Calculated properties

Within r2SCAN with HSE06 band edges, a substitutional Cl impurity at the S site (Cl_S) in Na2Cu4S3 [C2/m, monoclinic] (4i site at (0.34, 0, 0.89), under the growth conditions most favorable for the defect) (remark: further charges may be stable) is found to have a formation energy with Fermi level in mid gap of 1.58 eV.
Cu2PtS4 [Imma, orthorhombic] was studied in r2SCAN, where its states at Fermi level with spin-orbit coupling equals 0.40 per eV per atom and its cohesive energy with spin-orbit coupling equals 3.84 eV/atom.
Within r2SCAN+U+rVV10, CsKMnBr4 [P21/m, monoclinic] is found to have an energy above hull of 43 meV/atom and a density of 3.66 g/cm³.
C16H12F3NO2 [P-1, triclinic] was studied in r2SCAN+rVV10, where its field gradient Vzz (N) equals -2.28 ×10²¹ V/m², its field gradient's asymmetry (N) equals 0.13, its quadrupole coupling size (N) equals 1.13 MHz and its highest NQR line (N) equals 0.882 MHz.
Cs3SbTe3 [R3m, rhombohedral] was studied in PBEsol, where its volume equals 45.1 Å³ per atom.
MgCu5Au6 [Immm, orthorhombic] was studied in r2SCAN (remark: metallic, and in good metals electrons carry most of the heat), where its bulk over shear modulus equals 5.43, its longitudinal sound speed equals 3.56 km/s, its transverse sound speed equals 1.37 km/s, its mean sound speed equals 1.55 km/s, its Debye temperature equals 188 K and its minimum lattice thermal conductivity equals 0.58 W/(m K).
Within r2SCAN, Th2Ni3ZnSi4 [P-4m2, tetragonal] is found to have a states at Fermi level with spin-orbit coupling of 0.29 per eV per atom.
Within r2SCAN, Sc3TlB [Pm-3m] is found to have a density of 5.69 g/cm³, an energy above competing phases of 70 meV/atom, a cohesive energy of 4.51 eV/atom and a states at Fermi level of 0.78 per eV per atom.
BaPbSe3 [I4/mcm, tetragonal] was studied in HSE06 (remark: doubtful: it includes the strain energy of another functional's geometry), where its formation energy equals -1.06 eV per atom.
Within HSE06, Ta4ZrNbW2Co4 [Amm2] (+0.75% biaxial strain in the (001) plane) is found to have a volume of 15.2 Å³ per atom.
TiZr2MoN4 [P3m1, trigonal] was studied in HSEsol, where its magnetic moment equals 0.18 μB per atom.
Within r2SCAN, TiCo7 [Fm-3m] is found to have a density of 8.44 g/cm³, a cohesive energy of 4.77 eV/atom and a states at Fermi level of 0.49 per eV per atom.
Within r2SCAN+SOC, Li2TaO3 [Fddd, orthorhombic] is found to have a valence spin splitting of 0.00 meV, a valence spin splitting coefficient α of 0.00 eV Å, a conduction spin splitting of 0.00 meV and a conduction spin splitting coefficient α of 0.00 eV Å.
Within r2SCAN+U, BaV3O8 [P21/m, monoclinic] (T/K = 300) is found to have a median speed (heat carriers) of 2.1 km/s.
K2PbO3 [P63/mcm, hexagonal] (T/K = 300) was studied in r2SCAN, where its frequency below which heat is carried (50%) equals 48 cm-1 and its frequency below which heat is carried (90%) equals 136 cm-1.
Within r2SCAN, the (001) surface of Ag3Te2 [P-421m] (15.4 Å film) is found to have a density of states within about 0.2 eV of the Fermi level of 0.700 states/eV per atom.
ordered Hg0.25Zn0.75S [Pmn21, orthorhombic] was studied in r2SCAN, where its refractive indices for light polarised (along a) equals 2.450, its refractive indices for light polarised (along b) equals 2.433 and its refractive indices for light polarised (along c) equals 2.473.
Within SevenNet-0 (machine-learned potential), Li2SiTeO6 [R3] is found to have an elastic constant C44 of 6.18 GPa and a Poisson's ratio (Hill average) of 0.337.
epsilon-TeI4 was studied in r2SCAN, corrected for spin-orbit coupling, where its formation energy equals -0.13 eV per atom. In experiments on TeI4 (phase not stated), the formation enthalpy is -42 kJ/mol (298 K, e.m.f. of galvanic cells).
A (011)-oriented surface of CrH16C8O2Br2 [P-1, triclinic] (H termination above 2 H, C, HC (out of H2C), HC, a half layer of H, C, H, O, H (out of H2C) and Br, from the bulk band edges) was studied in HSE06, where its surface electron affinity equals 0.02 eV.
Within r2SCAN+rVV10, GaAl2Te3 [C2/m, monoclinic] (T/K = 300) is found to have a lattice thermal conductivity within one 100 nm grain (a) of 1.0 W/(m K), a lattice thermal conductivity within one 100 nm grain (b) of 6.8 W/(m K) and a lattice thermal conductivity within one 100 nm grain (c) of 1.4 W/(m K).
perovskite NaOsO3 was studied in r2SCAN, where its bulk modulus equals 167 GPa. Experiment gives it a bulk modulus of 152 GPa (orthorhombic perovskite, synchrotron XRD compression to 41 GPa).
MoNiPt2 [I4/mmm] was studied in r2SCAN, where its log moment slope with log volume equals 8.13 and its hydrostatic bulk modulus equals 278 GPa.
Within r2SCAN+rVV10, CaAgCl4 [I41md, tetragonal] is found to have a site moments (Ag) of 0.40 μB.